{"compound": "InTiF4", "space_group": "C2/c", "method": "HSE06", "computed band gap [eV]": 3.0}
{"compound": "BaLa4Cu5O12", "space_group": "P4/m", "method": "HSE06", "computed band gap [eV]": 2.8}
{"compound": "GeAs4S8", "space_group": "F-43m", "method": "GW (G₀W₀@r²SCAN)", "computed band gap [eV]": 1.5}
{"compound": "Rb2AgLuF6", "space_group": "I4/m", "method": "DD-RSH-CAM with spin-orbit coupling", "computed band gap [eV]": 8.8}
{"compound": "NaCaAlH6", "space_group": "F-43m", "method": "DD-r²SCANH", "computed band gap [eV]": 4.4}
{"compound": "orthorhombic LaScO3", "space_group": "Pnma", "method": "HSEsol", "computed band gap [eV]": 5.8, "observed": "band gap = 6.0 eV (onset of optical conductivity)"}
{"compound": "Ti4CrC2N3", "space_group": "I4mm", "method": "HSE06", "remark": "not the ground state", "computed band gap [eV]": 0.0}
{"compound": "HgMoTe2", "space_group": "P-6m2", "method": "HSE06", "computed band gap [eV]": 1.4}
{"compound": "BaPdSn3", "space_group": "I4mm", "system": "(1 0 0)-oriented surface, thickness t = 4.9 Å", "method": "r2SCAN", "computed band gap [eV]": 0.0}
{"compound": "ordered Sn0.5Si2.5N4", "space_group": "I-4", "method": "DD-RSH-CAM", "computed band gap [eV]": 5.4}
{"compound": "SnTaTe2", "space_group": "P63/mmc", "method": "HSE06", "computed band gap [eV]": 0.0}
{"compound": "IrAl3", "space_group": "P63/mmc", "system": "(0001)-oriented surface, thickness t = 15.5 Å", "method": "HSE06", "computed band gap [eV]": 0.0}
{"compound": "LiFeInF6", "space_group": "P42nm", "method": "HSE06", "computed band gap [eV]": 2.8}
{"compound": "GaRhSe3", "space_group": "P21/m", "method": "HSE06", "computed band gap [eV]": 1.4}
{"compound": "Y3Cu9Al2", "space_group": "Immm", "method": "r2SCAN", "computed band gap [eV]": 0.0}
{"compound": "C2H6Br2SSe", "space_group": "P21/c", "method": "HSE06", "computed band gap [eV]": 3.3}
{"compound": "ordered BiSBr0.5I0.5", "space_group": "Pmm2", "method": "rev-vdW-DF2", "computed band gap [eV]": 1.2}
{"compound": "rocksalt quicklime", "method": "AM05", "computed band gap [eV]": 3.6, "observed": "band gap = 7.0 eV (NaCl type, approximate value)"}
{"compound": "SrZnSn2", "space_group": "Cmcm", "method": "PBEsol", "computed band gap [eV]": 0.0}
{"compound": "GeH3SBr3", "space_group": "Pc", "method": "HSE06", "computed band gap [eV]": 1.9}
{"compound": "In4NPAs2", "space_group": "P3m1", "method": "sX-LDA", "computed band gap [eV]": 0.0}
{"compound": "WV4C5", "space_group": "P-6m2", "method": "HSE06", "computed band gap [eV]": 0.0}
{"compound": "Cs2BaIn2Br6", "space_group": "C2/m", "method": "HSE06", "computed band gap [eV]": 3.2}
{"compound": "Ba2LaRuS2O4", "space_group": "I4/mmm", "method": "HSE06", "remark": "not the ground state", "computed band gap [eV]": 1.7}